First-principles data

| formula | space group | experimental value | method | volume [Å³/atom] |
|---|---|---|---|---|
| wurtzite LiF | P63mc | LiF (Fm-3m): volume 8.17 Å³/atom (diffraction) | HSEsol | 9.7 |
| Sr2MoO5 | P1 | - | r²SCAN | 16.4 |